Calculated properties

formula; symmetry; theory; remark; heat of formation [eV atom⁻¹]; lab value
Ca2YMgO; P4/mmm; r²SCAN; -; -1.24; -
CsGdS2; P63/mmc; r2SCAN+rVV10; -; -2.14; -
ordered Hf0.25Zr0.25Ti0.5Ge0.5Si1.5; C2; rev-vdW-DF2; doubtful: it includes the strain energy of another functional's geometry; -0.50; -
AgMg2InS4; Cm; HSE; -; -1.04; -
BaAg2AlTe4; I-42m; HSE; -; -0.74; -
CsReCl6; R-3m; GGA-PBEsol; -; -1.07; -
WMo6; I4/mmm; r²SCAN; -; 0.00; -
Ni3Ga2Al; Cmmm; GGA-PBEsol; -; -0.50; -
β-NaFeO2-type ZnGeN2; -; RPBE; -; -0.03; -
ScRh3C; Pm-3m; SCAN; -; -0.56; -
Mg5STe2Se2; Cm; r²SCAN; -; -1.32; -
monoclinic KClO3; P21/m; r²SCAN; -; -0.81; formation enthalpy = -397.7 kJ/mol (298.15 K, National Bureau of Standards evaluation of thermochemical measurements)